First-principles data

TiTa3O6 (space group R-3) by r2SCAN+U => net spin moment 0.0 μB/atom
SrZn$_{2}$F$_{6}$ (space group P$\bar{3}$1m, No. 162) by PET-MAD-S 1.6 (machine-learned potential) => heat of formation -3.2 eV/atom
Au$_{2}$In$_{2}$SnSb (space group R3m, No. 160) by GGA-PBEsol => cell volume per atom 24 Å^3/atom
AlVO$_{3}$ (space group R$\bar{3}$, No. 148) by r2SCAN+U (remark: without LO-TO splitting) => maximum zone-center phonon frequency (no LO-TO splitting) 739 cm^-1
La2ZnCoO6 (space group R-3) by r2SCAN+U => minimum Co–O interatomic distance 1.88 Å, minimum Zn–O interatomic distance 2.04 Å, minimum La–O interatomic distance 2.44 Å
Zr$_{2}$Mn$_{3}$Ga (space group P6$_{3}$/mmc, No. 194) by r²SCAN => heat of formation -0.3 eV/atom
Mn$_{2}$Ir$_{5}$Rh$_{5}$ (space group Pmmm, No. 47) by GGA-PBEsol => cell volume per atom 13 Å^3/atom
tantalum pentoxide (space group Cmcm, No. 63) by r²SCAN => electron polaron coupling constant α 2.74, electron polaron binding energy 231 meV, electron effective mass including polaronic renormalisation 2.4 m₀, hole polaron coupling constant (Froehlich alpha) 3.37, hole polaron binding energy 289 meV, averaged LO-phonon energy E$_{LO}$ 82 meV
Y$_{6}$RhS$_{4}$ (space group Cmcm, No. 63) by r²SCAN (remark: metallic, and in good metals electrons carry most of the heat) => bulk/shear modulus ratio 1.91, longitudinal elastic wave velocity (v$_{l}$) 5.32 km/s, transverse acoustic velocity 2.96 km/s, average acoustic velocity 3.29 km/s, Debye temperature (Θ$_{D}$) 346 K, minimal lattice thermal conductivity (k$_{min}$) 0.78 W m-1 K-1
La2LuScO6 (space group P21/c) by GGA-PBEsol => static dielectric constant 32
CuAu-ordered Ga$_{2}$AsP (space group P$\bar{4}$m2, No. 115) by r²SCAN => 298 K rms displacement ⟨u_c²⟩^(1/2) of gallium atoms 0.087 Å, root-mean-square displacement of gallium perpendicular to the c axis at 298 K 0.087 Å, 298 K rms displacement ⟨u_c²⟩^(1/2) of arsenic atoms 0.080 Å, root-mean-square displacement of arsenic perpendicular to the c axis at 298 K 0.081 Å, 298 K rms displacement ⟨u_c²⟩^(1/2) of phosphorus atoms 0.081 Å, root-mean-square displacement of phosphorus perpendicular to the c axis at 298 K 0.081 Å
BiNiB$_{3}$O$_{7}$ (space group Aem2, No. 39), temperature: 600 K by r2SCAN+U => phonon frequency at which cumulative κ$_{lat}$ reaches 50% of the total 70 cm^-1, phonon frequency at which cumulative κ$_{lat}$ reaches 90% of the total 613 cm^-1
Sr$_{2}$BiSb$_{2}$ (space group Immm, No. 71) by r2SCAN+rVV10 => Sb–Sb nearest-neighbor distance 3.08 Å, minimum Bi–Sb interatomic distance 3.24 Å, minimum Sr–Sb interatomic distance 3.45 Å
AuInO$_{2}$ (space group R$\bar{3}$m, No. 166) by r2SCAN+rVV10 => B$_{0}$ 146 GPa
CuAu-type copper indium diselenide by r2SCAN+rVV10 => reflectance at 450 nm 26 %, reflectance at 550 nm 27 %, reflectance at 633 nm 29 %, reflectance at 650 nm 30 %
Ti2MoAu (space group P4/mmm) by the bands' velocities (r2SCAN, with PBEsol's spin-orbit correction) => bare plasma frequency from the r2SCAN functional, after any correction for spin-orbit effects 4.08 eV
Ca3BiN (space group P63/mmc), at 600 K by r2SCAN+rVV10 => phonon frequency at which cumulative κ$_{lat}$ reaches 50% of the total 80 cm^-1, phonon frequency at which cumulative κ$_{lat}$ reaches 90% of the total 248 cm^-1
Rb$_{2}$LiAlF$_{6}$ (space group P$\bar{3}$m1, No. 164) by SevenNet-l3i5 (machine-learned potential) => cell volume per atom 16 Å^3/atom
TaV2MoO6 (space group R3), -0.8% biaxial strain in the (0001) plane by LDA => density of electronic states g(E) within roughly 0.2 eV on either side of the Fermi level 0.490 states/eV per atom, degree of spin polarisation around E$_{F}$ 69.08 %, maximum local spin moment 1.429 μB
Ba$_{3}$Te$_{2}$Se (space group P$\bar{3}$m1, No. 164) by r²SCAN => hole Fröhlich polaron binding energy 42 meV, Fröhlich binding energy for electrons 35 meV
manganese disulfide (space group P6$_{3}$mc, No. 186) by r2SCAN+rVV10 shifted to the HSE06 gap => real part of the refractive index at 589 nm with the electric field perpendicular to c 4.28, refractive index n in the crystallographic c direction at λ = 589 nm 3.73 [experimental value: MnS2 (hauerite, Pa-3): refractive index = 2.69 (at 671 nm), refractive index = 2.69 (single crystal, at 671 nm, lithium light)]
LaYTa2O8 (space group P2), -1.2% biaxial strain in the (001) plane by r²SCAN => static dielectric constant 16
Cs6NiSi2S8 (space group P-1) by HSE => theoretical E$_{g}$ 3.1 eV
PdSnSb (space group P2$_{1}$/c, No. 14) by r²SCAN => theoretical band gap including spin-orbit coupling 0.00 eV
La$_{2}$Pd$_{6}$As (space group C2/m, No. 12) by r²SCAN => g(E$_{F}$) 0.70 per eV per atom
Ni4Ge3Te (space group Pmm2) by r²SCAN => V$_{zz}$(Te) -3.07 ×10²¹ V/m², EFG asymmetry (Te) 0.06
CrSbSe3 (space group Pnma) by HSE => theoretical E$_{g}$ 1.2 eV [experimental value: band gap = 0.7 eV (polycrystal, resistivity against temperature)]
amorphous Si3N4, Pd on Si's site, mean over sites by HSE (remark: this method failed its lab check in oxides; a learned potential made the glass) => transition level (0/-2) above E$_{v}$ 1.56 eV, transition level (0/-2) below E$_{c}$ 2.65 eV, transition level (-1/-3) above E$_{v}$ 2.53 eV, transition level (-1/-3) below E$_{c}$ 1.68 eV
alpha-Al2O3 (space group R-3c), Si on Al's site next to Zr on Al's site by HSE (remark: some electrons of Si_Al–Zr_Al(-3) may be the host's own) => triple acceptor level (-2/-3) above E$_{v}$ 7.68 eV, triple acceptor level (-2/-3) below E$_{c}$ 0.43 eV
RaSrBiAt (space group R3m, No. 160) by r2SCAN+rVV10 => mean atoms-in-molecules (AIM) charge on Ra 1.34 e, mean atoms-in-molecules (AIM) charge on Sr 1.43 e, mean atoms-in-molecules (AIM) charge on Bi -1.91 e, mean atoms-in-molecules (AIM) charge on At -0.86 e
chalcopyrite zinc silicon phosphide by HSE06+D3 => effective isotropic shear modulus μ 59.4 GPa, E$_{iso}$ 149 GPa, isotropic Poisson's ratio 0.253, elastic tensor component C$_{11}$ 156 GPa, elastic tensor component C$_{12}$ 69.7 GPa, elastic tensor component C$_{13}$ 75.5 GPa
MgNb$_{2}$O$_{6}$(100)/rhombohedral MoS$_{2}$(0001) interface by r2SCAN+rVV10 with HSE06 band edges => ΔE$_{v}$ (MgNb$_{2}$O$_{6}$ relative to MoS$_{2}$) 0.06 eV, ΔE$_{c}$ (MgNb$_{2}$O$_{6}$ relative to MoS$_{2}$) 3.83 eV